DFT results

Formula & Space group & measured & Theory & Average volume per atom [A^3/atom] \\
\hline
Ni$_{2}$V$_{2}$O$_{7}$ (nickel pyrovanadate) & No. 14 & volume 11.33 Å³/atom (diffraction) & r²SCAN+U & 11.4 \\
La6As5Se & C2/m & - & r2SCAN meta-GGA & 29.6 \\
CaSc$_{4}$In$_{5}$ & No. 123 & - & r2SCAN meta-GGA & 23.4 \\
Cu$_{3}$Ag & No. 139 & - & HSE06 hybrid DFT & 13.5 \\
urea (CH$_{4}$N$_{2}$O) & - & volume 9.11 Å³/atom (293 K, diffraction) & DFT-LDA & 8.1 \\
NiPd$_{2}$Te$_{2}$ & No. 72 & - & r2SCAN meta-GGA & 18.7 \\
CaLi$_{4}$P$_{2}$ & No. 166 & - & r2SCAN meta-GGA & 16.5 \\
ZrOSe & No. 129 & - & MN15 & 14.6 \\